Calculated properties

VO2 (vanadium dioxide) in P-1, triclinic / HSE06 / computed band gap 1.78 eV; vs measured: band gap 0.6 eV (infrared micro-reflectance and micro-ellipsometry)